Simulation summary

We ran r2SCAN on intermetallic Ag2Zn4Al [No. 166] and found that its wavelength of the dip in reflectivity is 440 nm and its reflectivity at the dip wavelength is 81 %.

We ran MS0 on Nb2TiMo [Fm-3m] and found that its density of electronic states g(E) within roughly 0.2 eV on either side of the Fermi level is 1.462 states/eV per atom and its avg. Fermi velocity vF is 4.470 10⁵ m/s.

We ran HSE06 + SOC on n-type carriers in Zn3TeSe2 [No. 9] and found that its Seebeck coefficient at 900 K and a carrier concentration of 1e+18 cm⁻³ is -380 uV/K, its Seebeck coefficient at 900 K and a carrier concentration of 1e+19 cm⁻³ is -193 uV/K and its Seebeck coefficient at 900 K and a carrier concentration of 1e+20 cm⁻³ is -67 uV/K.

We ran HSE06 + SOC on holes in Al5Sb3Te3 [Pmm2] and found that its (S²σ/τ)_max at T = 300 K is 5.5 ×10¹⁰ W/(m K² s), its (S²σ/τ)_max at T = 600 K is 11 ×10¹⁰ W/(m K² s) and its (S²σ/τ)_max at T = 900 K is 16 ×10¹⁰ W/(m K² s).

When a substitutional magnesium impurity at the copper site (Mg_Cu) in silver copper tantalum selenide AgCu2TaSe4 [No. 111] (in the growth limit that most favours this defect) is calculated with r2SCAN+rVV10 with HSE06 band edges, the defect formation energy of the +1 charge state for EF at the valence band edge is 0.56 eV.

When the thallium chromium vanadium selenide Tl2CrV2Se6 [No. 12] is calculated with r2SCAN, the magnetization M is 0.6 μB/atom.

When Ba3Cr2S6 [R-3c] is calculated with r2SCAN and PBEsol+U, the low-frequency dielectric constant is 16.

We ran r2SCAN on MnPdPtZn [I-4m2] and found that its absolute local spin moment on Mn including SOC is 4.04 Bohr magnetons.

We ran r2SCAN on the titanium silicide Ti2Si [No. 140] and found that its crystal density is 4.44 g/cm³, its signed distance to the hull of all other phases (positive above) is -1 meV atom⁻¹, its E_coh is 5.39 eV atom⁻¹ and its DOS at EF is 0.43 per eV per atom.

We ran r2SCAN on the strontium platinum germanide SrPtGe2 [No. 63] and found that its interband contribution to ε2 at 3 eV is 10 and its interband contribution to ε2 at 5 eV is 6.4.

We ran revPBE on tetragonal CsAuCl3 perovskite [I4/mmm] and found that its calculated bandgap is 1.3 eV.

We ran r2SCAN on the lithium platinum titanium oxide Li4PtTiO6 [No. 5] and found that its effective electron mass at 3° to the a direction is 3.1 m_0, its electron m* (∥ b) is 5.1 m_0 and its electron effective mass me* at 3° from the (001) normal is 7.9 m_0.

When NaYZn(SO4)3 [R3c] is calculated with r2SCAN + SOC, the r2SCAN-calculated gap including spin-orbit effects is 5.35 eV.

When Ni2CuZn8 [C2/m] is calculated with r2SCAN, the real part of the dielectric function at 633 nm is -6.9 and the optical dielectric constant (imaginary part, 633 nm) is 22.

When intermetallic W2Mo13 [No. 2] is calculated with r2SCAN, the average volume per atom is 16 Å3/atom.

We ran HSE06+D3 on C5H5N3S3 [No. 15] and found that its average volume per atom is 12 Å3/atom. Experimentally, it has a volume of 12.66 Å³/atom (294 K, diffraction).

When UMoO6 [P21/c] is calculated with HSE06, the HSE06 lattice thermal conductivity in the a direction at 300 K from the phonon BTE is 0.97 W/m-K, the HSE06-BTE κl ∥ b at 300 K is 0.44 W/m-K, the HSE06 lattice thermal conductivity κ_lat in the c direction at 300 K from the phonon Boltzmann equation is 0.81 W/m-K, the phonon mean free path at 50% cumulative lattice thermal conductivity at 300 K (BTE, HSE06) is 2.3 nm, the isotropic average of κl at 300 K in the absence of isotopic disorder (HSE06 Boltzmann transport calculation) is 0.72 W/m-K and the four-phonon scattering rate normalized to the total rate for heat-carrying phonons at 300 K (BTE at the HSE06 level) is 49.6 %.

When the palladium indium antimonide Pd5In2Sb [No. 139] is calculated with r2SCAN, the CIELAB lightness L* is 78, the CIE a* is 1, the b* (CIELAB color) is 8 and the colour coordinate C* (CIELAB) is 8.

When CaCo2B2N [No. 139] is calculated with r2SCAN, the ηQ(B) is 0.00, the B quadrupolar coupling constant CQ (absolute value) is 0.909 MHz, the position of the highest-frequency peak in the boron NQR spectrum is 0.455 MHz, the principal EFG component Vzz at the N site is 0.86 ×10²¹ V/m², the ηQ(N) is 0.00 and the N quadrupolar coupling constant CQ (absolute value) is 0.426 MHz.

When C15H15ClCuN3 [No. 36] is calculated with r2SCAN+rVV10 shifted to the HSE06 gap, the absorption threshold for vertical transitions at α = 1 μm⁻¹ is 3.32 eV, the calculated excess of the optical onset over the energy gap is 0.00 eV, the absorption threshold for vertical transitions at α = 10 μm⁻¹ is 3.37 eV, the optical absorption coefficient for vertical transitions at a wavelength of 589 nm is 0.00 per μm and the limiting efficiency of a 0.5-micrometre-thick solar cell based on the direct absorption spectrum is 2.1 %.

We ran r2SCAN+rVV10 with HSE06 band edges on a substitutional molybdenum impurity at the niobium site (Mo_Nb) in potassium niobium selenide K3NbSe4 [No. 62] and found that its ZPL energy for electron capture by the +1 charge state is 1.36 eV, its relaxation energy for electron capture in charge state +1 is 0.39 eV, its ⟨ħω⟩ (e⁻ capture, initial q = +1) is 23 meV, its lower bound on the electron–phonon coupling strength (Huang–Rhys S) for electron capture at defect charge +1 is 17.4, its classical barrier height Eb for radiationless electron capture at defect charge +1 is 0.59 eV and its PL peak position for radiative electron capture by the +1 charge state is 0.96 eV.

We ran r2SCAN+rVV10 shifted to the HSE06 gap on RbKAs2P [No. 69] and found that its calculated excess of the optical onset over the energy gap is 0.44 eV, its absorption threshold for vertical transitions at α = 10 μm⁻¹ is 1.56 eV and its limiting efficiency of a 0.5-micrometre-thick solar cell based on the direct absorption spectrum is 20.9 %.

When intermetallic Ag5In2Sn [No. 139] is calculated with r2SCAN, the electron occupation of the 5s subshell per tin atom is 1.7, the occupied Sn 5s band center relative to the Fermi level is -7.24 eV, the electron occupation of the 5p subshell per tin atom is 3.0 and the occupied Sn 5p band center relative to the Fermi level is -3.40 eV.

When n-type carriers in dysprosium gold germanide DyAuGe [No. 186] is calculated with r2SCAN + SOC (remark: The undoped crystal's own electrons and holes change the coefficient by 10 μV/K or more up to 10²¹ per cm³ at 300 K, up to 10²¹ at 600 K and up to 10²¹ at 900 K, and the second set's often at heavier doping and lower temperature too. Those values hang on the overlap, and on giving electrons and holes the same relaxation time. r2SCAN can close a real gap. In the DFT code and without spin-orbit coupling, HSE06 gives these bands no gap), the (S²σ/τ)_max at T = 300 K is 22 ×10¹⁰ W/(m K² s), the (S²σ/τ)_max at T = 600 K is 36 ×10¹⁰ W/(m K² s) and the (S²σ/τ)_max at T = 900 K is 35 ×10¹⁰ W/(m K² s).

When the lithium lead tin oxide Li4PbSnO6 [No. 5] is calculated with r2SCAN, the vibrational Helmholtz free energy at 50 K is 59 meV atom⁻¹, the vibrational Helmholtz free energy at 100 K is 58 meV atom⁻¹, the vibrational Helmholtz free energy at 200 K is 48 meV atom⁻¹, the vibrational Helmholtz free energy at 298 K is 30 meV atom⁻¹, the vibrational Helmholtz free energy at 600 K is -61 meV atom⁻¹ and the vibrational Helmholtz free energy at 1000 K is -239 meV atom⁻¹.

We ran r2SCAN on dicopper trioxide (Cu2O3) [No. 43] (T = 600 K) and found that its median phonon group velocity (heat-carrying modes, minimum-κ direction) is 2.0 km/s and its median τ of heat-carrying phonons along the direction of lowest κ is 9.6 ps.

We ran r2SCAN+D3(BJ) on a neutral Al vacancy in Zn7Al [Fm-3m] (32-atom cell, Al-rich) (remark: doubtful) and found that its formation energy is 0.5 eV.

We ran r2SCAN + SOC on RbMnSe2 [I-4m2] and found that its magnetocrystalline anisotropy energy per unit volume is -1.04 MJ/m³, its MAE is -0.72 meV per magnetic atom and its spin magnetization μ₀M is 0.42 T.

When SrCuPF [No. 129] is calculated with PET-MAD-S 1.6 (machine-learned potential), the bulk modulus K is 75 GPa.

We ran r2SCAN+rVV10 on the tungsten molybdenum selenide WMoSe4 [No. 164] (T = 300 K) and found that its phonon thermal conductivity (κph) is 35 W/m-K, its κ_lat without phonon-isotope scattering is 38 W/m-K, its κ_lat (grain size 100 nm) is 15 W/m-K, its lattice component of thermal diffusivity is 19 mm²/s, its CV is 1.85 MJ/(m³ K) and its heat-capacity-weighted anharmonic linewidth (% of frequency) is 0.25.

We ran r2SCAN on intermetallic Zr2AgAl [No. 47] and found that its interband contribution to ε2 at 3 eV is 13 and its interband contribution to ε2 at 5 eV is 7.5.

When the yttrium nickel silicide Y2Ni3Si [No. 194] is calculated with r2SCAN, the avg. Im ε_inter for λ from 800 to 2500 nm is 37.